First-principles data

TaFe2P2 (P-3m1)
functional: PBEsol+DMFT
Sommerfeld coefficient: 16.745 mJ/(mol K²)

olivine-type Mn2GeSe4
functional: r²SCAN
C_v(50 K): 65.1 J/(mol K)
C_v(100 K): 122.5 J/(mol K)
C_v(200 K): 157.5 J/(mol K)
C_v(298 K): 166.6 J/(mol K)
C_v(600 K): 172.2 J/(mol K)
C_v(1000 K): 173.6 J/(mol K)

monoclinic Zn2TiON2 (P2_1, #4)
functional: r2SCAN, harmonic
r2SCAN first phonon gap ω_top/ω_bottom (no gap = 1): 1.04
zero-point energy (ZPE) calculated with r2SCAN: 67.8 meV/atom
vibrational entropy S_vib at 298 K (r2SCAN): 117.6 J/(mol K)

AuCd-type MoIr, under uniaxial strain of -3% in the [001] direction
functional: PBEsol+DMFT
Sommerfeld coefficient: 3.346 mJ/(mol K²)

tetragonal Ti2ZnSn (I4/mmm, #139)
functional: PBEsol+DMFT
Sommerfeld coefficient: 10.600 mJ/(mol K²)

cubic Y2CuGa (Fm-3m, #225)
functional: PET-OMAD-S (machine-learned potential)
frequency of the lowest Γ-point optical mode (negative values denote imaginary frequencies): 72.85 cm^-1
isotropically averaged linear thermal expansion coefficient (TEC) at 300 K: 14.86 ×10⁻⁶ K⁻¹
Grüneisen constant γ at 300 K: 1.560
constant-pressure heat capacity at 300 K: 99.16 J/(mol K)
entropy at 298.15 K: 172.84 J/(mol K)

Ta2W4Ti (R-3m)
functional: PBEsol+DMFT
Sommerfeld coefficient: 18.144 mJ/(mol K²)

rhombohedral VP2S6 (R3, #146)
functional: PBEsol+DMFT
Sommerfeld coefficient: 65.709 mJ/(mol K²)

MgFe6Ge4, slab model of the (0001) surface, film thickness ~13 Å, plane indexed on the ordered lattice, Sn replacing the outermost Ge atoms
functional: PBEsol+DMFT
Sommerfeld coefficient: 224.9 mJ/(mol K²)

glassy As46Te54
functional: r2SCAN+rVV10
remark: a learned potential made the glass
vibrational entropy at 300 K: 5.57 k_B per atom
E_ZPE: 21.3 meV/atom

tetragonal niobium arsenide (NbAs) (I4_1md, #109)
functional: PBEsol
isotropically averaged linear thermal expansion coefficient (TEC) at 300 K: 6.094 ×10⁻⁶ K⁻¹
Grüneisen constant γ at 300 K: 1.467
constant-pressure heat capacity at 300 K: 45.96 J/(mol K)
entropy at 298.15 K: 54.08 J/(mol K)
measured: heat capacity 46.08 J/(mol K) (Weyl semimetal phase, single crystal, 300 K, thermal relaxation calorimetry)

monoclinic SrIr2P2 (C2/c, #15)
functional: r²SCAN
E_above_hull: 67 meV/atom
cohesive energy per atom: 5.53 eV per atom
density of states at the Fermi level: 0.25 per eV per atom
bare linear specific-heat coefficient γ_b: 3.00 mJ/(mol K²)
density: 9.16 g/cc
formation energy per atom including spin-orbit coupling: -0.956 eV per atom

orthorhombic AgSe (Cmcm, #63)
functional: r2SCAN+rVV10
E_above_hull: 65 meV/atom
cohesive energy per atom: 2.98 eV per atom
density of states at the Fermi level: 0.34 per eV per atom
bare linear specific-heat coefficient γ_b: 1.58 mJ/(mol K²)
density: 6.35 g/cc

Hf2VSnSe8 (P2/m)
functional: PBEsol+DMFT
remark: not the ground state
Sommerfeld coefficient: 31.86 mJ/(mol K²)

tetragonal PdBi2 (I4/mmm, #139)
functional: r2SCAN with the coupling to phonons
electronic heat capacity coefficient γ_el (r2SCAN functional): 6.81 mJ/(mol K²)
measured: Sommerfeld coefficient 7.56 mJ/(mol K²) (β, single crystal, specific heat)

RhCoAl (Fmmm)
functional: PBEsol+DMFT
Sommerfeld coefficient: 41.55 mJ/(mol K²)